CdSnPAs (No. 24) was studied in r²SCAN, where its lowest ω_opt(Γ) (< 0 if imaginary) equals 51.24 cm^-1, its mean linear thermal expansivity at room temperature equals 5.165 10⁻⁶/K, its macroscopic Grüneisen parameter at room temperature equals 0.650, its Cp (300 K) equals 93.28 J/(mol K) and its S(298.15 K) equals 144.84 J/(mol K). ordered Zr0.5Ti0.5NiGe2 (No. 99) (under 10 GPa) was studied in PBEsol+DMFT, where its γ_el equals 6.544 mJ/(mol K²). Within PBEsol+DMFT, CoCu3 (No. 221) is found to have a γ_el of 11.212 mJ/(mol K²). Within r²SCAN, Ca3Ge2N2 (No. 11) is found to have a hull distance of 22 meV atom⁻¹, a cohesion energy of 4.26 eV per atom, a D(E_F) of 0.13 per eV per atom, a γ_bare of 2.10 mJ/(mol K²) and a calculated density of 3.67 g/cc. Within r²SCAN, Sc2Zn3Sn3 (No. 47) is found to have a hull distance of 68 meV atom⁻¹, a cohesion energy of 3.10 eV per atom, a D(E_F) of 0.40 per eV per atom, a γ_bare of 7.60 mJ/(mol K²), a calculated density of 6.77 g/cc and a formation energy with SOC of -0.320 eV per atom. Within r²SCAN, Sc3Ni7P4 (C2/m) is found to have a hull distance of 0.0 meV atom⁻¹, a cohesion energy of 5.14 eV per atom, a D(E_F) of 0.54 per eV per atom, a γ_bare of 17.8 mJ/(mol K²) and a calculated density of 6.29 g/cc. CoBe4Ga (No. 216) (double counting: fixed, bands: r2scan, kelvin: 600) was studied in r2SCAN+DMFT at 600 K with a fixed double counting, where its magnetic-ion PDOS normalized to the total DOS at the poorer DMFT gap edge (0 when the gap is absent or determined by a wide band) equals 0.00 % and its electronic heat capacity coefficient by DMFT equals 3.6 mJ/(mol K²). BiSnSe3 (No. 11) was studied in r2SCAN+rVV10, where its hull distance equals 68 meV atom⁻¹, its cohesion energy equals 3.20 eV per atom, its D(E_F) equals 0.32 per eV per atom, its γ_bare equals 3.80 mJ/(mol K²), its calculated density equals 6.56 g/cc and its formation energy with SOC equals -0.330 eV per atom. paraelectric SbSI (No. 62) was studied in r2SCAN+rVV10, where its constant-volume heat capacity at 50 K equals 34.8 J/(mol K), its constant-volume heat capacity at 100 K equals 54.0 J/(mol K), its constant-volume heat capacity at 200 K equals 67.5 J/(mol K), its constant-volume heat capacity at 298 K equals 71.1 J/(mol K), its constant-volume heat capacity at 600 K equals 73.8 J/(mol K) and its constant-volume heat capacity at 1000 K equals 74.4 J/(mol K). Measurements on SbSI (phase not stated) find a heat capacity of 81.3 J/(mol K) (300 K). Within r²SCAN, WNi2Ru (No. 123) is found to have a hull distance of 53 meV atom⁻¹, a cohesion energy of 5.90 eV per atom, a D(E_F) of 0.63 per eV per atom, a γ_bare of 5.88 mJ/(mol K²), a calculated density of 13.38 g/cc and a formation energy with SOC of -0.004 eV per atom. amorphous Al63Si32B5 oxynitride with 33% N was studied in r2SCAN+rVV10 (remark: a learned potential made the glass), where its S_vib(300 K) equals 1.49 k_B per atom and its zero-point energy (ZPE) equals 99.5 meV atom⁻¹. Ni3Sn (P63/mmc) was studied in PBEsol+DMFT, where its γ_el equals 6.888 mJ/(mol K²). When Ni3Sn (P63/mmc) is measured, the Sommerfeld coefficient is 9 mJ/(mol K²) (from the heat capacity, on a polycrystal). Within PBEsol+DMFT, TaTiMn (No. 74) is found to have a γ_el of 6.654 mJ/(mol K²). orthorhombic LaTiO3 (No. 62) was studied in PBEsol+DMFT, where its γ_el equals 13.060 mJ/(mol K²). YAu2Si (No. 63) was studied in r²SCAN, where its hull distance equals 45 meV atom⁻¹, its cohesion energy equals 4.62 eV per atom, its D(E_F) equals 0.36 per eV per atom, its γ_bare equals 3.36 mJ/(mol K²), its calculated density equals 11.15 g/cc and its formation energy with SOC equals -0.734 eV per atom. Within r2SCAN+rVV10, Cs2ReCl6 (Fm-3m) is found to have a constant-volume heat capacity at 50 K of 92.7 J/(mol K), a constant-volume heat capacity at 100 K of 153.9 J/(mol K), a constant-volume heat capacity at 200 K of 198.9 J/(mol K), a constant-volume heat capacity at 298 K of 211.5 J/(mol K), a constant-volume heat capacity at 600 K of 221.4 J/(mol K) and a constant-volume heat capacity at 1000 K of 223.2 J/(mol K). The (110) surface of Zr2FeIn (No. 123) (4.4 Å thick) was studied in PBEsol+DMFT, where its γ_el equals 11.416 mJ/(mol K²). Within r²SCAN, LiBO2 (I-42d) is found to have a constant-volume heat capacity at 50 K of 1.6 J/(mol K), a constant-volume heat capacity at 100 K of 9.6 J/(mol K), a constant-volume heat capacity at 200 K of 33.6 J/(mol K), a constant-volume heat capacity at 298 K of 53.2 J/(mol K), a constant-volume heat capacity at 600 K of 82.0 J/(mol K) and a constant-volume heat capacity at 1000 K of 92.4 J/(mol K). When LiBO2 (P21/c) is measured, the heat capacity is 59.8 J/(mol K) (298.15 K). β-HgS (No. 216) was studied in r2SCAN+rVV10, where its constant-volume heat capacity at 50 K equals 22.4 J/(mol K), its constant-volume heat capacity at 100 K equals 33.4 J/(mol K), its constant-volume heat capacity at 200 K equals 43.8 J/(mol K), its constant-volume heat capacity at 298 K equals 47.0 J/(mol K), its constant-volume heat capacity at 600 K equals 49.2 J/(mol K) and its constant-volume heat capacity at 1000 K equals 49.6 J/(mol K). As measured, HgS (F-43m) has a heat capacity of 49 J/(mol K) (β). amorphous Ge8As28Te40Se24 (at.%) was studied in r2SCAN+rVV10 (remark: a learned potential made the glass), where its S_vib(300 K) equals 5.41 k_B per atom and its zero-point energy (ZPE) equals 22.8 meV atom⁻¹. SrCoIrSi2 (No. 119) was studied in r²SCAN, where its hull distance equals 2 meV atom⁻¹, its cohesion energy equals 5.30 eV per atom, its D(E_F) equals 0.27 per eV per atom, its γ_bare equals 3.15 mJ/(mol K²), its calculated density equals 7.59 g/cc and its formation energy with SOC equals -0.697 eV per atom. Sr5AgAu2 (No. 140) was studied in r²SCAN, where its hull distance equals 3 meV atom⁻¹, its cohesion energy equals 2.85 eV per atom, its D(E_F) equals 0.59 per eV per atom, its γ_bare equals 11.04 mJ/(mol K²), its calculated density equals 5.67 g/cc and its formation energy with SOC equals -0.516 eV per atom. Within PET-OMAD-S (machine-learned potential), La2O2Te (I4/mmm) is found to have a S(298.15 K) of 170.40 J/(mol K). Ti2AuIn (Pmmm) was studied in r²SCAN, where its hull distance equals 26 meV atom⁻¹, its cohesion energy equals 4.17 eV per atom, its D(E_F) equals 0.62 per eV per atom, its γ_bare equals 5.80 mJ/(mol K²), its calculated density equals 9.41 g/cc and its formation energy with SOC equals -0.396 eV per atom. Sc2Ni3Al9 (No. 15) was studied in r²SCAN, where its hull distance equals 0.0 meV atom⁻¹, its cohesion energy equals 4.47 eV per atom, its D(E_F) equals 0.41 per eV per atom, its γ_bare equals 13.6 mJ/(mol K²) and its calculated density equals 4.07 g/cc. Within r2SCAN+rVV10, Sr2LaYS4 (No. 10) is found to have a hull distance of 53 meV atom⁻¹, a cohesion energy of 5.48 eV per atom, a D(E_F) of 0.38 per eV per atom, a γ_bare of 7.20 mJ/(mol K²) and a calculated density of 4.45 g/cc. Within PET-MAD, harmonic, at constant volume, on a structure that the potential relaxed and DFT didn't, AuGeNbO5 (No. 143) is found to have a constant-volume heat capacity C_V at 298 K (MLIP, harmonic approximation) of 152.0 J/(mol K). The (10-10) surface of V2WB6 (P6/mmm) (4.5 Å film) was studied in PBEsol+DMFT, where its γ_el equals 7.830 mJ/(mol K²). La4AgZn (P4/mmm) was studied in r²SCAN, where its hull distance equals 2 meV atom⁻¹, its cohesion energy equals 3.55 eV per atom, its D(E_F) equals 0.86 per eV per atom, its γ_bare equals 12.12 mJ/(mol K²) and its calculated density equals 6.52 g/cc. K3Fe2O4 (No. 43) was studied in r2SCAN+U, where its vib. entropy (50 K) equals 19.8 J/(mol K), its vib. entropy (100 K) equals 71.1 J/(mol K), its vib. entropy (200 K) equals 166.5 J/(mol K), its vib. entropy (298 K) equals 238.5 J/(mol K), its vib. entropy (600 K) equals 382.5 J/(mol K) and its vib. entropy (1000 K) equals 494.1 J/(mol K). SrZn2As2 (P-3m1) was studied in PBEsol, where its S(298.15 K) equals 187.35 J/(mol K). ScHf2Pd3 (No. 74) was studied in r²SCAN, where its hull distance equals 55 meV atom⁻¹, its cohesion energy equals 5.55 eV per atom, its D(E_F) equals 0.80 per eV per atom, its γ_bare equals 11.28 mJ/(mol K²), its calculated density equals 10.91 g/cc and its formation energy with SOC equals -0.706 eV per atom.